DFT results

formula; symmetry; system; measured; functional; remark; result
ScTaAlAs (scandium tantalum aluminum arsenide); #6; -; -; GGA-PBEsol; -; energy of formation -0.49 eV/atom
rocksalt NZr; -; -2.25% biaxial strain parallel to (001); -; GGA-PBE; -; "resistivity times mean free path, ρλ (in the basal plane) 6.386 10⁻¹⁶ Ω m²; resistivity times mean free path, ρλ (along c) 6.792 10⁻¹⁶ Ω m²; energy relative to the unstrained cell 25.40 meV/atom; mean in-plane stress, positive in tension -15.52 GPa"
rock-salt TiC; Fm-3m; +3.38% shear strain between [110] and [001]; -; MEAM (force field); without LO-TO splitting; top optical phonon 697 cm-1
zircon-type LuPO4; I41/amd; -; volume 11.44 Å³/atom (298 K, diffraction); PET-OMAD-S (machine-learned potential); -; volume 11.7 Å³/atom